With DFT (r2SCAN), we obtain for SrZr4N6 in No. 63 (T = 600 K) a cubic force at classical thermal amplitudes (% of harmonic) of 18, a percentage contribution of four-phonon processes to the scattering of heat-carrying phonons of 13 and an off-diagonal contribution to lattice thermal conductivity in percent of 13.

With r²SCAN shifted to the HSE06 gap, we obtain for NaLiRuF6 in C2/c a theoretical blueshift of the absorption onset from the bandgap of 0.02 eV, a photon energy at which the direct absorption coefficient reaches 10 μm⁻¹ of 6.12 eV, an α at 589 nm (direct transitions only) of 0.00 per μm and a theoretical maximum power conversion efficiency of a 0.5 μm thick solar cell from direct absorption of 3.9 %.

Calculations on CrI3 in R-3 with r²SCAN+U+rVV10 yield a cell volume per atom of 34.4 Å3/atom.

With TM, we obtain for As substituting for Si in HfPtSi in Pnma (1 in 8) a ΔE_sub of 0.82 eV.

With DFT (r2SCAN), we obtain for Sc2Se2S in No. 12 a Sc 3d orbital occupancy per atom of 1.6, a Se 4p orbital occupancy per atom of 4.8, a DOS-weighted average of E − E_VBM over occupied Se 4p states of -2.38 eV, a S 3p orbital occupancy per atom of 4.8 and a DOS-weighted average of E − E_VBM over occupied S 3p states of -2.07 eV.

Calculations on Ra2CmF8 in C2/m with DFT (r2SCAN) yield an electron DOS effective mass of 4.6 m_e, a conduction-band effective DOS at 300 K of 2.5e+20 per cm³, an energy distance to the bottom of the conduction band of opposite spin of 2.92 eV, a hole effective mass of 8.9 m_e, a density-of-states mass m_d* for holes of 6.4 m_e and a N_v at 300 K of 4e+20 per cm³.

With DFT (r2SCAN), we obtain for Mg2Au9Zn in No. 123 a spectral position of the reflectivity minimum of 480 nm and a reflectance at the dip of 50 %.

Calculations on Cs2LiInCl6 in No. 166 with r²SCAN+rVV10 yield a theoretical minimum direct band gap of 4.00 eV.

As measured, CrCl3 (R-3) has a saturation moment per atom of 0.72 μB (in a saturating field, magnetometry). With B3LYP, we obtain for CrCl3 (chromic chloride) in No. 12 (remark: it relaxed far from the starting structure) a net spin moment of 0.75 μB/atom.

Calculations on Sn vacancy in MgGa2SnAs4 in I-42m with r²SCAN+rVV10 with HSE06 band edges (remark: further charges may be stable) yield a zero-phonon transition energy for hole capture by the q = +1 defect of 0.64 eV, a reorganisation energy λ for hole capture by a centre of charge +1 of 0.67 eV, an average phonon energy for hole capture in charge state +1 of 14 meV, a lower bound on the Huang–Rhys factor S for hole capture in charge state +1 of 46.6 and a crossing-point barrier for nonradiative multiphonon hole capture by the center in charge state +1 of 0.00 eV.

Calculations on Cr2TiO5 in No. 63 with hybrid DFT (HSE06) yield a theoretical minimum direct band gap of 3.09 eV.

With DFT (r2SCAN), we obtain for HfNb5Mo6 in No. 71 an imaginary part of the dielectric constant due to interband transitions at 3 eV of 21 and an imaginary part of the dielectric constant due to interband transitions at 5 eV of 18.

Calculations on PbBiAsO5 in No. 2 with hybrid DFT (HSE06) yield a length of lattice vector a of 6.131 Å, a lattice parameter b of 7.176 Å, a unit cell dimension c of 7.155 Å, a theoretical density of 7.046 g cm⁻³ and a mean nearest-neighbour (NN) spacing of 1.873 Å.

Calculations on K4SnO3 in No. 61 with hybrid DFT (HSE06) yield a theoretical energy gap of 3.03 eV.

With DFT-PBEsol, we obtain for Mg3ZnS4 in No. 166 a theoretical energy gap of 1.69 eV.

Calculations on Zr6FeGaSn in No. 174 (-1% biaxial strain parallel to (0001)) with DFT-PBEsol yield a near-Fermi-level density of states (DOS, window half-width ≈ 0.2 eV) of 1.139 states/eV per atom, a strain-induced change in total energy of 2.135 meV/atom and an average in-plane stress (tensile positive) of -1.511 GPa.